First-principles data

Ag$_2$MgSrZn$_2$ (space group P$\bar{3}$m1, #164)
functional: DFT (PBEsol)
remark: without LO-TO splitting
highest phonon wavenumber at q = 0 (without LO–TO splitting): 215 cm⁻¹

C$_2$SiTi (space group P$\bar{4}$m2, #115)
functional: DFT (PBEsol)
remark: without LO-TO splitting
highest phonon wavenumber at q = 0 (without LO–TO splitting): 807 cm⁻¹

stannite Cu$_2$Se$_4$SnZn, +2% (110) biaxial strain, out-of-plane dimension fixed
functional: PET-OMAD-S (machine-learned potential)
remark: without LO-TO splitting
highest phonon wavenumber at q = 0 (without LO–TO splitting): 211 cm⁻¹
measured: unstrained Cu2Se4SnZn (I-4): highest zone-centre phonon 236 cm⁻¹ (powder, Raman)

ClH$_2$I$_3$Lu$_2$ (space group P3m1, #156)
functional: HSE06+D3
remark: without LO-TO splitting
highest phonon wavenumber at q = 0 (without LO–TO splitting): 1035 cm⁻¹

CoFeGaTi (space group F$\bar{4}$3m, #216)
functional: DFT (PBEsol)
remark: without LO-TO splitting
highest phonon wavenumber at q = 0 (without LO–TO splitting): 278 cm⁻¹

magnetoplumbite-type Ga$_{12}$O$_{19}$Sr
functional: r2SCAN meta-GGA
remark: has imaginary modes; without LO-TO splitting
highest phonon wavenumber at q = 0 (without LO–TO splitting): 771 cm⁻¹

S$_3$Se$_3$Sn$_2$Zr (space group P3m1, #156), under biaxial strain of +0.5% in the (0001) plane
functional: PET-OMat-S+D3(BJ) (machine-learned potential)
remark: without LO-TO splitting
highest phonon wavenumber at q = 0 (without LO–TO splitting): 320 cm⁻¹

CuP$_2$Zr (space group P4/nmm, #129)
functional: PET-OMat-S (machine-learned potential)
remark: without LO-TO splitting
highest phonon wavenumber at q = 0 (without LO–TO splitting): 351 cm⁻¹

AuZn$_4$Zr (space group P6/mmm, #191)
functional: SevenNet-l3i5 (machine-learned potential)
remark: without LO-TO splitting
highest phonon wavenumber at q = 0 (without LO–TO splitting): 217 cm⁻¹

InSbS (space group C2/m)
functional: r²SCAN+rVV10
remark: without LO-TO splitting
highest phonon wavenumber at q = 0 (without LO–TO splitting): 280 cm⁻¹

Nb3CrMo4 (space group P4/mmm)
functional: PET-OMat-S (machine-learned potential)
remark: without LO-TO splitting
highest phonon wavenumber at q = 0 (without LO–TO splitting): 289 cm⁻¹

C$_2$N$_2$VZr$_3$ (space group R$\bar{3}$m, #166)
functional: PET-OMat-S (machine-learned potential)
remark: not the ground state; without LO-TO splitting
highest phonon wavenumber at q = 0 (without LO–TO splitting): 636 cm⁻¹

Mo$_3$NbTaW (space group Cmm2, #35)
functional: PET-MAD-S 1.6 (machine-learned potential)
remark: without LO-TO splitting
highest phonon wavenumber at q = 0 (without LO–TO splitting): 208 cm⁻¹

Sn4GeTe4Se (space group R3m)
functional: r²SCAN+rVV10
remark: without LO-TO splitting
highest phonon wavenumber at q = 0 (without LO–TO splitting): 157 cm⁻¹

Ir$_4$ScSr (space group F$\bar{4}$3m, #216), in the SrYIr$_4$ lattice
functional: DFT (PBEsol)
remark: without LO-TO splitting
highest phonon wavenumber at q = 0 (without LO–TO splitting): 208 cm⁻¹

BeHg$_3$S$_4$ (space group I$\bar{4}$2m, #121), +1% (001) biaxial strain, out-of-plane dimension fixed
functional: HSE06 hybrid DFT
remark: without LO-TO splitting
highest phonon wavenumber at q = 0 (without LO–TO splitting): 474 cm⁻¹

Sr2CaIrSe6 (space group P21/c)
functional: MACE-MPA-0 (machine-learned potential)
remark: without LO-TO splitting
highest phonon wavenumber at q = 0 (without LO–TO splitting): 216 cm⁻¹

Mo$_6$Ti (space group Fmmm, #69)
functional: EAM (force field)
remark: without LO-TO splitting
highest phonon wavenumber at q = 0 (without LO–TO splitting): 287 cm⁻¹

BiMoN$_3$ (space group Ama2, #40)
functional: PET-OMAD-S (machine-learned potential)
remark: without LO-TO splitting
highest phonon wavenumber at q = 0 (without LO–TO splitting): 849 cm⁻¹

CoI$_6$Sn$_2$ (space group C2/m, #12)
functional: rVV10
remark: without LO-TO splitting
highest phonon wavenumber at q = 0 (without LO–TO splitting): 143 cm⁻¹

Cs$_2$P$_2$Si (space group Ibam, #72)
functional: r²SCAN+rVV10
remark: without LO-TO splitting
highest phonon wavenumber at q = 0 (without LO–TO splitting): 475 cm⁻¹

K$_2$O$_8$RbTbV$_2$ (space group P$\bar{3}$m1, #164)
functional: r2SCAN meta-GGA
remark: without LO-TO splitting
highest phonon wavenumber at q = 0 (without LO–TO splitting): 958 cm⁻¹

HfMgN$_2$ (space group R$\bar{3}$m, #166), P = 10 GPa
functional: r2SCAN meta-GGA
remark: without LO-TO splitting
highest phonon wavenumber at q = 0 (without LO–TO splitting): 699 cm⁻¹

Br$_2$O$_2$Pb$_3$ (space group Pnma, #62)
functional: r²SCAN+rVV10
remark: without LO-TO splitting
highest phonon wavenumber at q = 0 (without LO–TO splitting): 489 cm⁻¹

ClLaO$_4$W (space group Pnma, #62)
functional: r2SCAN meta-GGA
remark: without LO-TO splitting
highest phonon wavenumber at q = 0 (without LO–TO splitting): 985 cm⁻¹

Ca$_2$LiN$_3$Si (space group P2$_1$/c, #14)
functional: r2SCAN meta-GGA
remark: without LO-TO splitting
highest phonon wavenumber at q = 0 (without LO–TO splitting): 935 cm⁻¹

B$_2$GdLi$_3$O$_6$ (space group P2$_1$/c, #14)
functional: r2SCAN meta-GGA
remark: without LO-TO splitting
highest phonon wavenumber at q = 0 (without LO–TO splitting): 1380 cm⁻¹

NaRhS$_2$ (space group P$\bar{3}$m1, #164), uniaxially strained by +1% along [11$\bar{2}$0]
functional: r²SCAN+D3(BJ)-ATM
remark: without LO-TO splitting
highest phonon wavenumber at q = 0 (without LO–TO splitting): 329 cm⁻¹

Cd$_3$GeI$_8$ (space group R$\bar{3}$m, #166)
functional: vdW-DF-cx
remark: without LO-TO splitting
highest phonon wavenumber at q = 0 (without LO–TO splitting): 162 cm⁻¹

KLi$_2$RbSe$_2$ (space group P4mm, #99)
functional: DFT (PBEsol)
remark: without LO-TO splitting
highest phonon wavenumber at q = 0 (without LO–TO splitting): 365 cm⁻¹

CaLaPdZn$_2$ (space group Imm2, #44), under biaxial strain of +2.4% in the (100) plane
functional: HSE06 hybrid DFT
remark: without LO-TO splitting
highest phonon wavenumber at q = 0 (without LO–TO splitting): 203 cm⁻¹

rock-salt CoO
functional: optB86b-vdW
remark: without LO-TO splitting
highest phonon wavenumber at q = 0 (without LO–TO splitting): 377 cm⁻¹
measured: highest zone-centre phonon 335.7 cm⁻¹ (rocksalt, paramagnetic, single crystal, 295 K, infrared reflectivity)